BaGaF5 (P212121, Z = 4, diffraction) by measurement -> unit cell volume 392.5 Å³
(NbSe4)3I (tetragonal, P4/mnc, 64 atoms per cell) by measurement -> unit cell volume 1722 Å³
NdFe3(BO3)4 (huntite type, trigonal, R32, hexagonal axes, Z = 3, single crystal, 300 K, hexagonal setting, single-crystal x-ray diffraction) by measurement -> unit cell volume 604.2 Å³
CoO(OH) (heterogenite, R-3m, hexagonal axes, 12 atoms per cell) by measurement -> unit cell volume 92.3 Å³